Simulation summary

At the DFT (r2SCAN) level, γ-yttrium pyrosilicate (Y2Si2O7) shows a volume at 300 K of 12.97 Å³/atom, a density at 300 K of 4.03 g/cm³, a static bulk modulus of 142 GPa, a bulk modulus at 0 K of 140 GPa, a bulk modulus at 300 K of 139 GPa and a heat capacity at constant pressure at 300 K of 188 J/(mol K). When Y2Si2O7 (P21/c) is measured, the density is 4.04 g/cm³ (γ, theoretical (X-ray) density) and the bulk modulus is 112 GPa (γ, ceramic). When Y2Si2O7 (C2/m) is measured, the volume is 12.92 Å³/atom (280 K, diffraction). At the DFT (r2SCAN) level, AgZn2 [C2/m] shows an energy above hull of 18 meV/atom, a cohesive energy of 1.97 eV/atom, a states at Fermi level of 0.23 per eV per atom, an unenhanced Sommerfeld coefficient of 1.65 mJ/(mol K²) and a density of 8.74 g/cm³. At the DFT (r2SCAN) level, YbPdGa2 [Cmcm] shows an isochoric heat capacity (50 K) of 43.6 J/(mol K), an isochoric heat capacity (100 K) of 76.8 J/(mol K), an isochoric heat capacity (200 K) of 92.8 J/(mol K), an isochoric heat capacity (298 K) of 96.4 J/(mol K), an isochoric heat capacity (600 K) of 98.8 J/(mol K) and an isochoric heat capacity (1000 K) of 99.6 J/(mol K). At the DFT-PBEsol level, tetragonal PdO [P42/mmc] shows a lowest optical phonon at the zone centre (negative if imaginary) of 155.4 cm⁻¹, a mean linear thermal expansion coefficient at 300 K of 5.264 10⁻⁶/K, a thermal expansion coefficient across the c axis at 300 K of 4.870 10⁻⁶/K, a thermal expansion coefficient along the c axis at 300 K of 6.054 10⁻⁶/K, a mean Grüneisen parameter at 300 K of 1.060 and a heat capacity at constant pressure at 300 K of 38.56 J/(mol K). Experiment gives it a linear thermal expansion coefficient of 7.7 10⁻⁶/K (tetragonal, along c, 293 to 1023 K) and a heat capacity of 31 J/(mol K) (298 K). According to PBEsol+DMFT, LaScNi2Sn2(10-10) [P-3m1] (3.8-Å-thick slab) has an electronic heat capacity coefficient γ of 23.058 mJ/(mol K²). According to DFT (r2SCAN), Zr2Rh2Al [Immm] has an energy above hull of 47 meV/atom, a cohesive energy of 6.02 eV/atom, a states at Fermi level of 0.77 per eV per atom, an unenhanced Sommerfeld coefficient of 9.05 mJ/(mol K²) and a density of 7.75 g/cm³. According to DFT (r2SCAN), V2WRh5 [Pbam] has an energy above hull of 52 meV/atom, a cohesive energy of 5.89 eV/atom, a states at Fermi level of 0.66 per eV per atom, an unenhanced Sommerfeld coefficient of 12.32 mJ/(mol K²), a density of 12.06 g/cm³ and a formation energy with spin-orbit coupling of -0.317 eV/atom. According to DFT (r2SCAN), ZrCuAgIn [F-43m] has an energy above hull of 75 meV/atom, a cohesive energy of 3.90 eV/atom, a states at Fermi level of 0.34 per eV per atom, an unenhanced Sommerfeld coefficient of 3.24 mJ/(mol K²) and a density of 8.77 g/cm³.